First-principles data

Task: estimate the DFT-HSE06 result for MnSiP (Cmce).
Answer: calculated band-gap energy 0.67 eV

Task: estimate the GW (G0W0@r2SCAN) result for Tl2HgGeTe4 (I-42m) (start: r²SCAN).
Answer: calculated band-gap energy 0.55 eV

Q: What does DFT-r2SCAN give for Li4BaSn4Te7 (P-3m1)?
A: The calculated band-gap energy is 1.00 eV.

Q: What does r2SCAN+U give for Cs2Mn2O3(SeO3)2 (R3m)?
A: The calculated band-gap energy is 2.15 eV.

Task: estimate the GW (G0W0@PBE) result for NaCl-type BaTe (uniaxially strained by +0.75% along [001]).
Answer: calculated band-gap energy 2.48 eV

Task: estimate the DFT-HSE06 result for SnO(SO4) (C2/c).
Answer: calculated band-gap energy 4.94 eV

Q: What does r2SCAN+D3 give for Ca(OH)2 (Pna21)?
A: The calculated band-gap energy is 4.92 eV.

Task: estimate the DFT-HSE06 result for AlSb (F-43m) (at 2 GPa).
Answer: calculated band-gap energy 1.64 eV
In the lab, AlSb (F-43m) at ambient pressure shows a band gap of 1.68 eV (27 K).

Q: What does r2SCAN+U give for WReF8 (Cmmm)?
A: The calculated band-gap energy is 1.02 eV.

Q: What does GW (G0W0@PBE) give for ZnO (F-43m) (at 6 GPa)?
A: The calculated band-gap energy is 1.93 eV.
In the lab, ZnO (zinc blende, F-43m) at ambient pressure shows a band gap of 3.27 eV.

Task: estimate the r2SCAN+rVV10 result for Bi2Po2S (R-3m).
Answer: calculated band-gap energy 0.20 eV

Q: What does r2SCAN+rVV10 give for Li2Ge3ON4 (P21)?
A: The calculated band-gap energy is 3.47 eV.

Q: What does DFT-r2SCAN give for ordered Mg0.5Zn0.5Pt (P4/mmm)?
A: The calculated band-gap energy is 0.00 eV.

Task: estimate the DFT-HSE06 result for Li3Mg2BiTe2 (I-4m2).
Answer: calculated band-gap energy 2.16 eV

Task: estimate the r2SCAN+rVV10 result for Li4Mg2CS2 (P-3m1).
Answer: calculated band-gap energy 1.46 eV

Q: What does PW91 give for ordered Ga0.5Al0.5BN2 (P1) (P1-ordered, unlike-pair fraction 58%)?
A: The calculated band-gap energy is 2.94 eV.

Q: What does DFT-HSE06 give for RaBa2Cl6 (P-62m)?
A: The calculated band-gap energy is 5.88 eV.

Q: What does DFT-HSE06 give for rutile MgF2 (at 9 GPa)?
A: The calculated band-gap energy is 9.96 eV.
As measured, MgF2 (P42/mnm) at ambient pressure has a band gap of 12.4 eV (reflectance).

Q: What does PBE0@PBE give for chalcopyrite-type LiPN2 (at 10 GPa)?
A: The calculated band-gap energy is 5.73 eV.

Q: What does DFT-HSE06 give for K2NiF4-type Rb2NiF4?
A: The calculated band-gap energy is 6.28 eV.

Q: What does DFT-HSE06 give for YBi2O4Br (P4/mmm)?
A: The calculated band-gap energy is 2.35 eV.

Q: What does DFT-HSE06 give for BN (R3m)?
A: The calculated band-gap energy is 5.34 eV.
As measured, BN (adamantine) has a band gap of 6.5 eV (300 K).

Q: What does DFT-PBE give for Al2Ir (P4/mmm)?
A: The calculated band-gap energy is 0.00 eV.

Task: estimate the DFT-r2SCAN result for Na2SiTeO6 (R3).
Answer: calculated band-gap energy 4.12 eV

Task: estimate the HSE06 with spin-orbit coupling result for cubic ZnIn2S4 (Fd-3m).
Answer: calculated band-gap energy 2.62 eV
When it is measured, the band gap is 2.4 eV (spinel, 80 K, photoluminescence and resonant Raman).

Task: estimate the DFT-HSE06 result for MgB2Te2Cl2 (P3m1).
Answer: calculated band-gap energy 2.18 eV

Q: What does rev-vdW-DF2 give for Ga2AsSeBr (Cmc21)?
A: The calculated band-gap energy is 1.08 eV.

Task: estimate the G0W0 with spin-orbit coupling result for K4HgAs2 (R-3m).
Answer: calculated band-gap energy 1.87 eV

Task: estimate the HSEsol result for ordered Ba0.5Sr0.5I2 (Pmc21).
Answer: calculated band-gap energy 4.54 eV

Task: estimate the GW (G0W0@r2SCAN) result for RaZrSe3 (Pm-3m).
Answer: calculated band-gap energy 1.02 eV

Task: estimate the DD-r2SCANH with spin-orbit coupling result for Al3SbSe4 (C2/m).
Answer: calculated band-gap energy 2.34 eV

Q: What does DFT-HSE06 give for ZnPtO3 (R-3)?
A: The calculated band-gap energy is 3.31 eV.